Computed values

Ti₆Nb₃Mn₁₂AlSn₂ (No. 164) (double counting: fixed, bands: r2scan, kelvin: 600) was studied in r2SCAN+DMFT at 600 K with a fixed double counting, where its magnetic-ion contribution to the states at the poorer edge of the DMFT gap (0 if there is no gap or a wide band sets it) equals 0.00 %.
C14 TiCr₂ (No. 194) (-0.75% biaxial strain in the (10-10) plane) was studied in DFT (PBEsol), where its average volume per atom equals 12.9 Å3/atom. As measured, unstrained TiCr2 (P63/mmc) has a volume of 14.05 Å³/atom (diffraction).
Within r2SCAN+rVV10, InP(110) on a SiC(110) (F4̄3m) substrate is found to have a work of separation of 1.87 J/m², a shortest film–substrate distance of 2.24 Å and an interfacial dipole of -0.375 eV.
Ag₆Au₅Bi (No. 65) was studied in r2SCAN meta-GGA, where its number of electrons in occupied 4d states per Ag atom equals 9.9, its occupied Ag 4d band center relative to the Fermi level equals -4.68 eV, its number of electrons in occupied 5d states per Au atom equals 9.8, its occupied Au 5d band center relative to the Fermi level equals -4.33 eV, its number of electrons in occupied 6s states per Bi atom equals 1.9 and its occupied Bi 6s band center relative to the Fermi level equals -11.16 eV.
Within HSE06 hybrid DFT, the RuSi₂(001) surface (No. 64) (outermost layer 2 Si, subsurface 2 Ru, from the bulk band edges) is found to have an E_vac − E_VBM of 4.66 eV.
SrNiTeO₆ (No. 149) was studied in r2SCAN+U, where its formation energy per atom equals -1.66 eV per atom.
Interstitial vanadium in V₂O₅ (vanadia) (No. 62) was studied in HSE06 hybrid DFT (remark: further charges may be stable), where its (+4/+5) thermodynamic transition level above the valence band edge equals 1.33 eV, its (+4/+5) thermodynamic transition level below the conduction band edge equals 2.23 eV, its (+3/+4) thermodynamic transition level above the valence band edge equals 1.68 eV, its (+3/+4) thermodynamic transition level below the conduction band edge equals 1.88 eV, its (+1/+3) thermodynamic transition level above the valence band edge equals 2.73 eV and its (+1/+3) thermodynamic transition level below the conduction band edge equals 0.83 eV.
Within DFT (PBEsol), arsenic incorporated on the phosphorus sublattice (As(P)) in Y₆SbP₂Se₃ (No. 2) (1 in 6) is found to have a substitution energy of 0.29 eV.
V₂Co₂Pt (No. 127) was studied in r2SCAN meta-GGA, where its bulk modulus K equals 236 GPa.
Within r2SCAN+rVV10 with HSE06 band edges, fluorine incorporated on the tellurium sublattice (F(Te)) in ZnTe (zinc telluride) (in the growth that favours it most) is found to have a defect formation energy ΔH_D,q (q = +1, E_F = E_V) of 0.81 eV, a defect formation energy ΔH_D,q (q = 0, E_F = E_V) of 2.55 eV and a defect formation energy ΔH_D,q (q = -1, E_F = E_V) of 3.31 eV.
Within r2SCAN meta-GGA, TaMnFe₄ (No. 216) is found to have a magnetisation μ_0M of 1.78 T and a spin polarization P at the Fermi energy of -3 %.
Mg₅Pd₆Zn (No. 71) was studied in r2SCAN meta-GGA, where its interband contribution to ε_2 at 0.5 eV equals 45, its interband contribution to ε_2 at 0.75 eV equals 15, its interband contribution to ε_2 at 1 eV equals 8.5, its interband contribution to ε_2 at 1.25 eV equals 6.2, its interband contribution to ε_2 at 1.5 eV equals 5.6 and its interband contribution to ε_2 at 2 eV equals 7.3.